Computed values

[WC] orthorhombic SrLaAgSTe2 [Cmcm] (remark: doubtful: it includes the strain energy of another functional's geometry): formation energy = -1.45 eV/atom
[r2SCAN meta-GGA] tetragonal Ti3MnCo2 [P4/mmm]: log moment slope with log volume = 4.19, hydrostatic bulk modulus = 169 GPa
[r2SCAN meta-GGA] trigonal CaMgZnF6 [P-31c]: field gradient Vzz (F) = -4.80 ×10²¹ V/m², field gradient's asymmetry (F) = 0.74
[r2SCAN+rVV10] monoclinic RbSrTaSe4 [P21/m]: energy above hull = 3 meV/atom, cohesive energy = 4.62 eV/atom, density = 4.91 g/cm³, formation energy with spin-orbit coupling = -1.485 eV/atom
[r2SCAN+rVV10] monoclinic SbP (antimony monophosphide) [C2/m]: states at Fermi level with spin-orbit coupling = 0.16 per eV per atom
[HSE06 hybrid DFT] triclinic Lu5Y11O24 [P1]: electronic permittivity = 3.57, refractive index = 1.89, birefringence = 0.002, reflectance below the gap = 0.095, electronic polarisability = 64.3 Å³ per formula unit
[r2SCAN + SOC] yavapaiite-type BaHf(PO4)2, holes: Seebeck coefficient at 300 K (doping 1e+18 per cm³) = 727 μV/K, Seebeck coefficient at 300 K (doping 1e+19 per cm³) = 529 μV/K, Seebeck coefficient at 300 K (doping 1e+20 per cm³) = 331 μV/K, Seebeck coefficient at 300 K (doping 1e+21 per cm³) = 138 μV/K
[HSE06 hybrid DFT] Cs2LiInCl6 [P-3m1]: volume = 30.2 Å³/atom [lab value: Cs2LiInCl6 (R-3m): volume 28.02 Å³/atom (diffraction)]
[r2SCAN+rVV10] orthorhombic CuBS2 [Cmc21]: magnetic moment = 0.00 μB/atom
[r2SCAN meta-GGA] tetragonal Tl2TiBr2F4 [I4/mmm]: calculated band gap = 2.40 eV
[r2SCAN meta-GGA] Hf3IrSi3 [C2/m]: colour CIELAB (L*) = 74, colour CIELAB (a*) = 0.00, colour CIELAB (b*) = 1, colour CIELAB (C*) = 1
[r2SCAN+rVV10 shifted to the HSE06 gap] NaInNpS4 [Imma]: refractive index at long wavelengths = 2.29, electronic permittivity = 5.24, refractive index at 589 nm = 2.42, birefringence at long wavelengths = 0.131, birefringence at 589 nm = 0.176, onset of direct absorption at 1 per μm = 2.64 eV
[r2SCAN+rVV10] wurtzite indium(III) arsenide [P63mc]: mean phonon frequency (In) = 121 cm-1, mean phonon frequency (As) = 173 cm-1
[HSE06 hybrid DFT] tetragonal YMnRuGe2 [I-4m2]: calculated band gap = 0.00 eV
[r2SCAN meta-GGA] orthorhombic Ga2BNSb2 [Imm2]: lowest optical phonon at the zone centre (negative if imaginary) = 47.93 cm⁻¹
[HSE06 hybrid DFT] orthorhombic ZnSnO3 (zinc tin trioxide) [Amm2]: lattice constant a = 3.203 Å, lattice constant b = 5.862 Å, lattice constant c = 8.911 Å, density = 4.607 g/cm³, mean distance to the nearest neighbour = 1.959 Å, mean distance from Zn to its 5 nearest neighbours = 2.069 Å
[r2SCAN+rVV10] Ca(HSeO4)2·H2O [P21/c]: bulk modulus = 38 GPa
[r2SCAN + SOC] hexagonal BaAuAs [P63/mmc] (remark: The undoped crystal's own electrons and holes change the coefficient by 10 μV/K or more up to 10²⁰ per cm³ at 300 K, up to 10²⁰ at 600 K and up to 10²⁰ at 900 K, and the second set's often at heavier doping and lower temperature too. Those values, of which some even have their sign reversed, hang on the overlap, and on giving electrons and holes the same relaxation time. r2SCAN can close a real gap): undoped Seebeck coefficient with scattering by density of states (600 K) = -1 μV/K, undoped Seebeck coefficient with scattering by density of states (900 K) = 2 μV/K
[r2SCAN meta-GGA] AgCuIn2S4 [I-4]: electron Frohlich coupling = 0.204, electron polaron binding = 7.2 meV, electron polaron mass = 0.10 m_e, hole Frohlich coupling = 0.561, hole polaron binding = 20 meV, mean longitudinal polar phonon = 35 meV
[r2SCAN+rVV10] cubic rubidium germanium triiodide: bulk modulus = 22 GPa
[r2SCAN meta-GGA] TaW7 [Im-3m]: states at Fermi level with spin-orbit coupling = 0.33 per eV per atom, cohesive energy with spin-orbit coupling = 7.65 eV/atom
[r2SCAN meta-GGA] rhombohedral Pu2Ir3Al [R-3m]: plasma frequency = 2.57 eV, rms Fermi velocity = 2.18 ×10⁵ m/s, resistivity times mean free path = 19.3 ×10⁻¹⁶ Ω m², lowest plasma frequency = 2.43 eV, highest plasma frequency = 2.83 eV, resistivity times mean free path along best axis = 16.0 ×10⁻¹⁶ Ω m²
[r2SCAN with HSE06 band edges] CsNaTiO3 [Cmcm], F on O's site, site 8e at 0.29 0 0: emission width at 300 K (hole capture at charge 0) = 0.52 eV
[r2SCAN+rVV10 with HSE06 band edges] α-mercuric sulfide, S-site P (PS): unpaired electrons (charge +3) = 0.00, unpaired electrons (charge +2) = 1, unpaired electrons (charge +1) = 0.00, unpaired electrons (charge 0) = 1, unpaired electrons (charge -1) = 0.00
[r2SCAN with HSE06 band edges] monoclinic CuBeGaSe3 [Cm], missing Se atom (VSe), site 2a at 0.49 0 0.73, in the growth that favours it most: formation energy with Fermi level at valence band top (charge 0) = 1.82 eV, formation energy with Fermi level at valence band top (charge -1) = 3.05 eV, formation energy with Fermi level at valence band top (charge -2) = 4.61 eV, formation energy with Fermi level at valence band top (charge -3) = 6.82 eV
[r2SCAN meta-GGA] trigonal AgPtIrO6 [P-31c], at 600 K (remark: metallic, and in good metals electrons carry most of the heat; the lattice part leaves out scattering by electrons, so may be too high): lattice thermal conductivity = 4.6 W/(m K), isotopically pure lattice thermal conductivity = 4.6 W/(m K), lattice thermal conductivity in 100 nm grains = 3.7 W/(m K), lattice thermal diffusivity = 1.4 mm²/s, isochoric heat capacity = 3.18 MJ/(m³ K), heat capacity weighted anharmonic linewidth percent of frequency = 3.3
[r2SCAN meta-GGA] Zr3TiN4 [Pm-3m]: field gradient Vzz (Zr) = 0.03 ×10²¹ V/m²
[r2SCAN meta-GGA] trigonal La2IrPt [P-3m1]: plasma frequency = 4.53 eV, rms Fermi velocity = 5.89 ×10⁵ m/s, resistivity times mean free path = 14.9 ×10⁻¹⁶ Ω m², lowest plasma frequency = 3.75 eV, highest plasma frequency = 5.79 eV, resistivity times mean free path along best axis = 9.52 ×10⁻¹⁶ Ω m²
[r2SCAN meta-GGA] tetragonal ThGeS [I4/mmm]: electrons per atom (filled shells, Th 6d) = 2.5, electrons per atom (filled shells, Th 5f) = 0.6, band centre from the Fermi level (filled shells, Th 5f) = -2.47 eV, electrons per atom (filled shells, Ge 4s) = 1.4, band centre from the Fermi level (filled shells, Ge 4s) = -8.10 eV, electrons per atom (filled shells, Ge 4p) = 2.6
[r2SCAN + SOC] monoclinic Cs2UO2Br4 (dicesium uranyl tetrabromide) [P21/c] (remark: The holes are so heavy that they may hop rather than move in bands, which the calculation assumes): undoped conductivity over relaxation time (second, 900 K) = 1.1e-05 ×10¹⁸ per Ω m s, undoped conductivity over relaxation time (third, 900 K) = 8e-06 ×10¹⁸ per Ω m s
[r2SCAN+rVV10 with HSE06 band edges] clausthalite (lead(II) selenide), Se-site N (NSe): transition level above valence band (0/-1) = 0.00 eV, transition level below conduction band (0/-1) = 0.72 eV
[HSE06 + SOC] orthorhombic AuInSnSe3 [Cmcm], holes: highest power factor over relaxation time (300 K) = 5.2 ×10¹⁰ W/(m K² s), highest power factor over relaxation time (600 K) = 14 ×10¹⁰ W/(m K² s), highest power factor over relaxation time (900 K) = 20 ×10¹⁰ W/(m K² s)